Computed values

When HfSiO4 (I41/amd) is measured, the linear thermal expansion coefficient is 2.77 10⁻⁶/K (polycrystal, 298 K, high-temperature XRD). When HfSiO4 (I41/amd) is calculated with PET-OMAD-S (machine-learned potential), the lowest optical phonon at the zone centre (negative if imaginary) is 145.6 cm⁻¹, the mean linear thermal expansion coefficient at 300 K is 2.658 10⁻⁶/K, the mean Grüneisen parameter at 300 K is 0.671, the heat capacity at constant pressure at 300 K is 101.64 J/(mol K) and the entropy at 298.15 K is 92.22 J/(mol K). When SrIn3Ge (I4mm) (element: Sr) is calculated with PBEsol, harmonic, at constant volume, the harmonic heat capacity at 298 K by PBEsol is 122.0 J/(mol K).